First-principles data

At the r2SCAN+rVV10 level, GaS2 in Cc, No. 9 shows a density ρ of 3.33 g/cc, a formation energy with respect to competing phases of 142 meV atom⁻¹ and a cohesive energy of 3.60 eV per atom.
According to r2SCAN meta-GGA, MgLa3O in Pmmm has a B0 of 44 GPa.
According to r2SCAN meta-GGA, PtRu5Y6 in Immm, No. 71 has a 400–700 nm absorption cross section per volume of a sphere in water in the small-particle limit of 21 μm²/μm³ and a 700–1350 nm absorption cross section per volume of a sphere in water in the small-particle limit of 7.1 μm²/μm³.
According to r2SCAN meta-GGA, Sc6MgPd5 in Immm has a plasma frequency of 4.18 eV, a root-mean-square Fermi velocity of 4.24 ×10⁵ m/s, a bulk resistivity × electron mean free path of 12.9 ×10⁻¹⁶ Ω m², a min. plasma freq. of 3.40 eV, an ωp,max of 4.64 eV and a product of bulk resistivity and mean free path (ρ0λ) along the optimal axis of 10.6 ×10⁻¹⁶ Ω m².
At the r2SCAN meta-GGA level, ScRbS2 in P63/mmc, No. 194 shows a lowest optical phonon frequency at Γ (imaginary shown as negative) of 59.17 cm⁻¹, an average high-frequency dielectric constant of 5.110, a static refractive index n(0) averaged over directions of 2.260 and a signed birefringence (nε − nω) of -0.300.
According to r2SCAN meta-GGA, Fr2GeTe3O12 in R-3m, No. 166 has a Fr-site Vzz of 3.60 ×10²¹ V/m², a francium electric field gradient (EFG) asymmetry parameter of 0.00, a Ge-site Vzz of -1.62 ×10²¹ V/m², a germanium electric field gradient (EFG) asymmetry parameter of 0.00, a Ge quadrupolar coupling constant CQ (absolute value) of 7.66 MHz and a highest ν_NQR(Ge) of 1.28 MHz.
At the HSE06 with spin-orbit coupling where it matters, averaged at 300 K, over all directions level, Be2N3H3B2F4 in P3, No. 143 shows an average effective mass of holes with the HSE06 hybrid functional of 1.02 m0.
According to r2SCAN meta-GGA, Cu2CoSc3 in Cmmm, No. 65 has a Co-site Vzz of 1.55 ×10²¹ V/m², a cobalt electric field gradient (EFG) asymmetry parameter of 0.55, a Co quadrupolar coupling constant CQ (absolute value) of 15.7 MHz, a highest ν_NQR(Co) of 3.26 MHz, a Cu-site Vzz of 0.62 ×10²¹ V/m² and a copper electric field gradient (EFG) asymmetry parameter of 0.59.
According to HSE06 hybrid DFT, O_{i} in Cr2GaRbO8 in C2/m, No. 12 (remark: further charges may be stable) has a (+1/0) thermodynamic transition level above the valence band edge of 1.91 eV, a (+1/0) thermodynamic transition level below the conduction band edge of 1.85 eV, a (0/-1) thermodynamic transition level above the valence band edge of 3.50 eV and a (0/-1) thermodynamic transition level below the conduction band edge of 0.26 eV.
According to r2SCAN meta-GGA, CuInF5 in C2/c has a formation energy of -2.35 eV per atom.
At the r2SCAN meta-GGA level, largely disordered CdTi on amorphous HfO2 with 4.5 O/nm² between them (remark: a learned potential made the glass; this method failed its lab check) shows an effective metal work function of 3.932 eV.
At the r2SCAN meta-GGA level, ordered AgTe0.5Se0.5S in Cc, No. 9 shows a bandgap (r2SCAN, SOC not included) of 1.26 eV.
At the r2SCAN meta-GGA level, Ag4SO4Te in P213, No. 198 shows a stiffness coefficient c11 of 67.2 GPa, a stiffness coefficient c12 of 32.2 GPa and a stiffness coefficient c44 of 15.0 GPa.
According to HSE06 hybrid DFT, VCs2Se2S in C2/m, No. 12 has a calculated band gap of 2.05 eV.
According to phonons alone in r2SCAN, at 300 K, L12 AgCu3 in Pm-3m, No. 221 has a conduction-electron mean free path at 300 K calculated with r2SCAN plus any correction for spin-orbit interaction of 32.4 nm and a ρph(300 K) from r2SCAN with any SOC correction of 2.52 micro-ohm cm.
At the r2SCAN meta-GGA level, Zr4N3S in P63/mmc, No. 194 shows a plasma frequency of 4.40 eV, a root-mean-square Fermi velocity of 5.68 ×10⁵ m/s, a bulk resistivity × electron mean free path of 15.3 ×10⁻¹⁶ Ω m², a min. plasma freq. of 3.10 eV, an ωp,max of 4.92 eV and a product of bulk resistivity and mean free path (ρ0λ) along the optimal axis of 12.4 ×10⁻¹⁶ Ω m².
At the r2SCAN+rVV10 shifted to the HSE06 gap level, Mg2BaSb2 in P-3m1, No. 164 shows a refractive index perpendicular to the c axis at 589 nm of 3.84 and a n (E ∥ c, λ = 589 nm) of 3.86.
At the HSE06 hybrid DFT level, H_{i} in 2H-MoSe2 (remark: The perfect crystal gains by a distortion that a defect or a carrier set off in another calculation, so it is probably unstable at 0 K, and these numbers are for the undistorted form) shows a (+1/0) thermodynamic transition level above the valence band edge of 0.95 eV and a (+1/0) thermodynamic transition level below the conduction band edge of 0.53 eV.
According to DFT-LDA, ordered GeS0.5Te0.5Se in Cm, No. 8 (remark: doubtful: it includes the strain energy of another functional's geometry) has a formation energy of -0.09 eV per atom.
According to r2SCAN meta-GGA, Ru2MoGe in P4/mmm has an unscreened Drude plasma frequency ħω_p of 6.18 eV, a minimum unscreened plasma energy over polarizations of 4.42 eV, a solar-weighted absorptance of an optically thick sample of 39 %, a daylight transmittance of a 10 nm film of 15 %, a width of the hyperbolic frequency range of 0.00 eV and an average interband ε₂ between 800 and 2500 nm of 25.
At the HSE06 hybrid DFT level, Se substituting for V in LuVO4 in C2/c (1 in 4) shows a calculated widest band gap in the vicinity of the Fermi level of 1.967 eV, a calculated E_LUMO − E_HOMO of 1.967 eV, a net spin magnetization integrated over the cell of 1 μ_B and a highest spin moment of any atom of 0.259 μ_B. Experimentally, undoped LuVO4 (I41/amd) has a band gap of 3.76 eV (optical absorption).
According to r2SCAN meta-GGA, Sn2NiTa6 in P-62m, No. 189 has an interband contribution to ε2 at 3 eV of 15 and an interband contribution to ε2 at 5 eV of 12.
According to r2SCAN meta-GGA, Ni3Y2Ge4 in Cmce, No. 64 has an average QTAIM charge of Y of 1.61 e, an average QTAIM charge of Ni of -0.36 e and an average QTAIM charge of Ge of -0.53 e.
At the HSE06+D3 level, GaClF2 in P-1, No. 2 shows a calculated band gap of 4.63 eV.